tetragonal BiOBr [P4/nmm] | rev-vdW-DF2 | V/N: 21.3 Å^3/atom [measured: volume 20.64 Å³/atom (diffraction)]
Zn2ScAlSeS4 [R3m] | HSE06, on optB86b-vdW's cells | HSE06 Eg(ε∥ = +1%) − Eg(ε∥ = 0): 383 meV